DFT results

Calculations on RbZn4As2P (space group P4/mmm) with r2SCAN yield a conduction-band effective mass parallel to the ab plane of 0.16 mₑ.

Calculations on NaLiUI₆ (space group P-31c, No. 163) with r2SCAN+U yield a Li quadrupolar coupling magnitude of 0.0057 MHz, a max. NQR freq. (Li) of 0.0028 MHz, a Vzz(I) of 14.6 ×10²¹ V/m², an asymmetry parameter η of the I EFG tensor of 0.95, an I quadrupolar coupling magnitude of 242 MHz and a max. NQR freq. (I) of 64.6 MHz.

Calculations on AgCN (space group R3m, No. 160) with r2SCAN+rVV10 (remark: without LO-TO splitting) yield an ω_max(Γ) of 2211 cm^-1. In experiments on it, the highest zone-centre phonon is 2164 cm⁻¹ (powder, infrared spectroscopy).

With HSE06, we obtain for a native O interstitial in Hf₃SiO₈ (space group I-42m, No. 121) a charge-state transition level (+2/+1) referenced to the VBM of 0.13 eV, a charge-state transition level (+2/+1) under the CBM of 6.19 eV, a charge-state transition level (+1/0) referenced to the VBM of 1.04 eV, a charge-state transition level (+1/0) under the CBM of 5.28 eV, a charge-state transition level (0/-2) referenced to the VBM of 2.65 eV and a charge-state transition level (0/-2) under the CBM of 3.67 eV.

With r2SCAN, we obtain for Mg₁₄SiBi (space group P-6m2, No. 187) a Vzz(Si) of 0.59 ×10²¹ V/m², an asymmetry parameter η of the Si EFG tensor of 0.00, a Vzz(Bi) of 20.6 ×10²¹ V/m², an asymmetry parameter η of the Bi EFG tensor of 0.00, a Bi quadrupolar coupling magnitude of 210 MHz and a max. NQR freq. (Bi) of 35.0 MHz.

Calculations on CuTa4Se8 (space group P63/mmc) with r2SCAN yield a DOS(EF) (with SOC) of 0.38 per eV per atom.

Calculations on S on O's site in C10H6N2O4 (space group P-1) (site 2i at 0.29 0.43 0.92) with DD-RSH-CAM yield a charge-state transition level (+1/0) referenced to the VBM of 0.60 eV, a charge-state transition level (+1/0) under the CBM of 3.47 eV, a charge-state transition level (0/-1) referenced to the VBM of 3.42 eV and a charge-state transition level (0/-1) under the CBM of 0.65 eV.

With HSE06, we obtain for Na2Zn(CO3)2 (space group R-3) a calculated VBM–CBM gap of 5.74 eV.